Calculated properties

compound & space group & system & experiment & method & calculated band gap [eV] \\
\hline
CaCN2 & C2/m & - & - & GGA-PBEsol & 3.51 \\
tetragonal Ir$_5$Cu$_4$Zn & P4/n & - & - & GGA-PBE & 0.00 \\
anti-Ruddlesden–Popper Ca$_4$As$_2$O & - & - & - & GW (G₀W₀@r2SCAN) & 2.61 \\
hexagonal BN & P$\bar{6}$m2 & ε$_{biax}$ = -2% in the (0001) plane & unstrained BN (P-6m2): optical gap 6.04 eV (deep-UV cryogenic micro-photoluminescence of the exciton) & HSE06@PBE & 5.79 \\
AlRhCu6 & P-6m2 & - & - & GGA-PBE & 0.00 \\
2H-SnS2 & P-3m1 & sheet, 4 layers & SnS2 (P-3m1): band gap 2.27 eV (monolayer) & HSE06@PBE & 2.18 \\
PuNi3-type ThFe$_3$ & R$\bar{3}$m & - & - & r²SCAN & 0.00 \\
rhombohedral K$_2$Ba$_2$Pt & R$\bar{3}$m & - & - & r²SCAN & 0.00 \\
Na2BaSnS4 & I-42m & - & Na2BaSnS4 (I-42d): band gap 3.27 eV (powder) & HSE & 3.65 \\
LiCuTiBr6 & P1 & - & - & HSEsol & 1.88 \\
rhombohedral CdGaSbS & R3m & - & - & HSE & 0.91 \\
tetragonal GaBP$_2$ & P$\bar{4}$m2 & ε$_{biax}$ = -1.5% in the (001) plane & - & B3PW91 & 1.27 \\
B1 MgO & - & - & band gap 7.5 eV (rocksalt, approximate value) & GGA-PBE & 4.75 \\
trigonal BiSnTe & P3m1 & - & - & r2SCAN+rVV10 & 0.00 \\
orthorhombic RbBr$_3$ & Pnma & - & - & r2SCAN+rVV10 & 2.41 \\
wurtzite ZnO & - & under an applied pressure of 4 GPa & ZnO (hexagonal, P63mc) at ambient pressure: band gap 3.3 eV & r²SCAN & 1.27 \\